Computed values

| Crystal | Symmetry | Case | expt. | Functional | Remark | Result |
|---|---|---|---|---|---|---|
| Au5ZnSn | P4/mmm | - | - | r2SCAN | - | real part of the relative permittivity at 633 nm -21; imaginary permittivity ε″ at 633 nm 15 |
| Ru2IrCo3Ni2 | Pmmm | - | - | PBEsol+DMFT | - | largest screened d-shell local moment in the paramagnetic phase 0.867 Bohr magnetons; largest unscreened (instantaneous) d-shell local moment 1.647 Bohr magnetons; quasiparticle mass enhancement 1.882 |
| SrAg(SeO3)2 | C2/c | at 300 K | - | r2SCAN | - | lattice contribution to the thermal conductivity 2.2 W m⁻¹ K⁻¹; phonon thermal conductivity of the isotopically pure crystal 2.2 W m⁻¹ K⁻¹; lattice contribution to the thermal conductivity with 100 nm grains 1.8 W m⁻¹ K⁻¹; lattice heat diffusivity 1.1 mm²/s; heat capacity at constant volume (C_v) 2.00 MJ/(m³ K); mode-heat-capacity-weighted average anharmonic linewidth as a percentage of frequency 3.1 |
| antiperovskite Ti3AlN | - | +3.6% axial strain in the [001] direction | - | PBEsol+DMFT | - | largest screened d-shell local moment in the paramagnetic phase 0.219 Bohr magnetons; largest unscreened (instantaneous) d-shell local moment 1.620 Bohr magnetons; quasiparticle mass enhancement 1.265 |
| ZrICl | C2/m | isolated sheet, layer number N = 1 | - | rVV10 | - | cleavage energy E_cl 0.34 J m-2 |
| Cu | - | +1.5% biaxial strain parallel to (110), zero out-of-plane strain | - | PET-OMat-S (machine-learned potential) | - | strain energy 5.207 meV per atom; mean in-plane stress σ_∥ (positive = tensile) 4.506 GPa |
| IrAgCuAl5 | P3m1 | - | - | OFR2 | - | atomic volume 15.4 Å³ per atom |
| Th3Ni2B2C3 | I4/mmm | - | - | r2SCAN | - | ΔH_f -0.54 eV per atom |
| double perovskite NaLa2OsO6 | - | - | - | r2SCAN | - | main component V_zz of the EFG tensor at Na 0.45 ×10²¹ V/m²; η_Q(Na) 0.88; magnitude of the Na quadrupole coupling constant 1.12 MHz; highest-frequency Na NQR line 0.631 MHz; main component V_zz of the EFG tensor at La -11.7 ×10²¹ V/m²; η_Q(La) 0.29 |
| BaHfAs2O8 | P-3 | - | - | SevenNet-0 (machine-learned potential) | - | stiffness matrix element C44 27.55 GPa; ν_VRH 0.211; speed of sound (longitudinal, polycrystalline) 3.654 km/s; polycrystalline transverse sound velocity 2.211 km/s; Debye characteristic temperature from elastic data 286.8 K |
| GaN/Hf0.6Ta0.4O1.6N0.4 interface | - | - | - | r2SCAN | a learned potential made the glass | density of the dielectric 8.75 g/cc; ion-clamped dielectric constant of the insulator 4.81 |
| Mg2AuRh | P4/mmm | - | - | r2SCAN+rVV10 | - | ΔH_f -0.58 eV per atom |
| La4Rh7Bi6 | Im-3m | - | - | r2SCAN | - | modulus of elasticity in shear 41.7 GPa; Young's modulus (Y) 110 GPa; transverse contraction ratio 0.32; density ρ 10.9 g/cc; modulus of hydrostatic compression 104 GPa; universal anisotropy factor A_U 0.08 |
| F-43m GaSb(110)/R3m GeTe(11-20) stack, lattice match 2 | - | - | - | r2SCAN+rVV10 | - | work of separation W_sep 0.608 J m-2; minimum distance across the interface d_min 2.48 angstrom; interfacial dipole shift -0.237 eV |
| sodalite-type Ca4Al6O13 | - | arsenic-for-aluminum substitution, As doping level: 16.7% | - | HSE06 | - | avg. dopant–NN distance (4 neighbors) 2.049 angstrom; change in cell volume per atom -2.116 % |
| rocksalt SiC | - | - | SiC (R3m): volume = 10.33 Å³/atom (diffraction) | PET-OMAD-S (machine-learned potential) | - | atomic volume 8.2 Å³ per atom |